DFT (r2SCAN) gives Gd2Ba2Si4O13 [C2/c] a net spin moment of 0.00 μB/atom.
r²SCAN+rVV10 predicts that Cs3K3HgCl8 [R-3m] has a Cs-site Vzz of -10.1 ×10²¹ V/m², a Cs-site field-gradient asymmetry parameter of 0.30, a magnitude of CQ(Cs) of 0.842 MHz, a highest zero-field quadrupole resonance frequency of the Cs nuclei of 0.179 MHz, a K-site Vzz of 1.36 ×10²¹ V/m² and a K-site field-gradient asymmetry parameter of 0.40.
Boltzmann equation in r²SCAN, with B's mass set to 27 gives AlBN2 [P-4m2] (temperature: 300, grain: 20, mass of: B, mass: 27.0) a κl,avg (300 K, BTE, r2SCAN, mass of one element modified) of 62.28 W m-1 K-1, a maximum directional κL at 300 K from the r2SCAN phonon Boltzmann transport equation with one element's mass modified of 69.55 W m-1 K-1, a lattice thermal conductivity along the least conductive direction at 300 K (BTE, r2SCAN, one element's atomic mass modified) of 47.73 W m-1 K-1, a κ_lat anisotropy ratio (max/min) at 300 K from the r2SCAN phonon BTE with mass substitution on a single element of 1.46, a direction-averaged κL at 300 K without isotope scattering (r2SCAN phonon BTE, modified atomic mass for one element) of 68.14 W m-1 K-1 and an average frequency-normalised phonon broadening at 300 K from Boltzmann transport in r2SCAN with a modified mass for one element of 0.72 %.
DFT (r2SCAN) predicts that Ga3Li4Si3O12Cl [P-43n] has a Pugh ratio (K/G) of 1.86, a longitudinal sound velocity of 5.82 km s⁻¹, a S-wave velocity VS of 3.26 km s⁻¹, an average sound speed v_avg of 3.62 km s⁻¹, a Debye temp. of 455 K and a minimum lattice thermal conductivity κ_min of 1.2 W m-1 K-1.
DFT (r2SCAN) gives Cu2Pd6Mn [C2/m] a bulk resistivity times mean free path along the axis where the product is largest of 17.7 ×10⁻¹⁶ Ω m² and a transport spin polarization Pt of 33 %.
DFT (r2SCAN) predicts that Ga2CaBaSi2 [P6_3/mmc] has a Si-site Vzz of -1.52 ×10²¹ V/m² and a Si-site field-gradient asymmetry parameter of 0.00.
hybrid DFT (HSE06) gives α-MnMoO4 [C2/m] a volume of 14.4 Å^3/atom. Experiment gives it a volume of 14.23 Å³/atom (diffraction).
DFT-PBEsol gives Rb4HCl3 [Cmmm] (at 4 GPa) a static relative permittivity of 5.0.